Computed values

Q: What does AM05 give for antimony at the tellurium position in Pd7SnP2Te2 [I4/mmm, #139] (substituted fraction x = 1/4) (remark: doubtful: it includes the strain energy of another functional's geometry)?
A: The energy of substitution is 0.12 eV.

Q: What does r²SCAN shifted to the HSE06 gap give for Ba2LaV3O11 [P21/c, #14]?
A: The b-axis refractive index at 589 nm is 1.96, the index of refraction for c-polarized light (589 nm) is 2.01 and the n(589 nm) for E ⊥ bc is 2.03.

Task: estimate the HSE result for Mg2PtRhCu4 [I4/mmm, #139].
Answer: cell volume per atom 13.7 Å^3/atom

Task: estimate the r²SCAN + spin-orbit coupling result for Fr3IrF6 [C2/m, #12].
Answer: depth of the split-off band below the valence-band maximum 0.75 eV, magnitude of the valence-band spin splitting 0.00 meV, valence-band spin-splitting constant 0.00 eV Å, CB spin splitting 0.00 meV and spin-splitting strength α in the conduction band 0.00 eV Å

Q: What does r²SCAN give for orthorhombic lead chloride?
A: The cell volume per atom is 26.7 Å^3/atom.
Experiment gives it a volume of 25.91 Å³/atom (diffraction).

Task: estimate the r²SCAN result for Rh3Bi [Pm-3m, #221].
Answer: unscreened intraband plasma energy 3.34 eV, lowest volume plasmon energy Ep 17.40 eV, percentage of solar radiation absorbed by an opaque slab 36 %, visible light transmission (VLT) through a 10 nm film 6 % and absorptive part ε2 of the interband dielectric function averaged from 800 to 2500 nm 34

Q: What does r²SCAN give for Co3Al [Fm-3m, #225]?
A: The computed band-gap energy is 0.00 eV.

Task: estimate the HSE06 + spin-orbit coupling result for negative charge carriers (e⁻) in indium titanate [Pnma, #62].
Answer: thermoelectric power at 900 K and a carrier density of 1e+18 cm⁻³ -492 uV/K, thermoelectric power at 900 K and a carrier density of 1e+19 cm⁻³ -297 uV/K and thermoelectric power at 900 K and a carrier density of 1e+20 cm⁻³ -124 uV/K